DFT results

[PET-OMAD-S (machine-learned potential)] PdNiGe in P4/nmm, No. 129 (remark: without LO-TO splitting): highest optical phonon frequency at Γ = 291 cm⁻¹
[DFT (LDA)] MnTlSn in I4mm (remark: without LO-TO splitting): highest optical phonon frequency at Γ = 151 cm⁻¹
[r2SCAN+rVV10] Ba₃In₂As₄ in C2/c, No. 15 (remark: without LO-TO splitting): highest optical phonon frequency at Γ = 212 cm⁻¹
[r2SCAN+D3(BJ)] C₂₆H₁₈Se₂ in P1̄, No. 2 (remark: without LO-TO splitting): highest optical phonon frequency at Γ = 3204 cm⁻¹
[DFT (LDA)] K2NiF4-type Rb2MgF4 in I4/mmm (remark: without LO-TO splitting): highest optical phonon frequency at Γ = 482 cm⁻¹
[DFT-PBEsol] CsRbAs₂F₈ in C2, No. 5 (remark: without LO-TO splitting): highest optical phonon frequency at Γ = 626 cm⁻¹
[PET-OMat-S (machine-learned potential)] Mg4RhNi in I422 (remark: without LO-TO splitting): highest optical phonon frequency at Γ = 301 cm⁻¹
[DFT-PBEsol] RbSe₃Br in R3m, No. 160 (remark: without LO-TO splitting): highest optical phonon frequency at Γ = 288 cm⁻¹
[r2SCAN+D3(BJ)] C₄H₆I₂N₂Zn in Cmcm, No. 63, pressure: 0.5 GPa (remark: without LO-TO splitting): highest optical phonon frequency at Γ = 3152 cm⁻¹
[DFT-PBEsol] chalcopyrite zinc germanium phosphide in I4̄2d, No. 122 (remark: without LO-TO splitting): highest optical phonon frequency at Γ = 386 cm⁻¹; vs lab value: highest zone-centre phonon 399 cm⁻¹ (optical phonon spectroscopy)
[DFT-r2SCAN] CdZn4Se5 in P3m1 (remark: without LO-TO splitting): highest optical phonon frequency at Γ = 244 cm⁻¹
[PET-OMat-S (machine-learned potential)] Cs₂Li₂NiPdSe₄ in Pmm2, No. 25 (remark: without LO-TO splitting): highest optical phonon frequency at Γ = 384 cm⁻¹
[PET-OMAD-S (machine-learned potential)] FeB-type hafnium monosilicide (remark: without LO-TO splitting): highest optical phonon frequency at Γ = 396 cm⁻¹
[HSEsol] IrN2 in Pnnm (remark: without LO-TO splitting): highest optical phonon frequency at Γ = 1035 cm⁻¹
[DFT-r2SCAN] AuScAs₂O₇ in C2, No. 5 (remark: has imaginary modes; without LO-TO splitting): highest optical phonon frequency at Γ = 906 cm⁻¹
[DFT-r2SCAN] MnAl₂Se₂S₂ in C2, No. 5 (remark: without LO-TO splitting): highest optical phonon frequency at Γ = 431 cm⁻¹
[r2SCAN+U] GaV₃O₉ in C2/c, No. 15 (remark: without LO-TO splitting): highest optical phonon frequency at Γ = 1043 cm⁻¹
[DFT-PBEsol] Ca2MgAsSb in Cmc21 (remark: without LO-TO splitting): highest optical phonon frequency at Γ = 279 cm⁻¹
[DFT-r2SCAN] NbV2Al3 in C2/m (remark: without LO-TO splitting): highest optical phonon frequency at Γ = 372 cm⁻¹
[PET-OMAD-S (machine-learned potential)] LaZnAl₂Sn in I4mm, No. 107 (remark: without LO-TO splitting): highest optical phonon frequency at Γ = 271 cm⁻¹
[DFT-r2SCAN] LaGa6 in P4/nbm (remark: has imaginary modes; without LO-TO splitting): highest optical phonon frequency at Γ = 270 cm⁻¹
[PET-MAD-S 1.6 (machine-learned potential)] PbMg₂ZnSeTe₃ in Amm2, No. 38, lattice parameters set to HgMg₂ZnSeTe₃ values (remark: without LO-TO splitting): highest optical phonon frequency at Γ = 297 cm⁻¹
[DFT-PBEsol] alpha-magnesium sesquicarbide, sheared by +6.75% between the [001] and [010] axes (remark: without LO-TO splitting): highest optical phonon frequency at Γ = 1745 cm⁻¹
[PET-OMat-S (machine-learned potential)] NaAlSe₂ in R3̄m, No. 166 (remark: without LO-TO splitting): highest optical phonon frequency at Γ = 364 cm⁻¹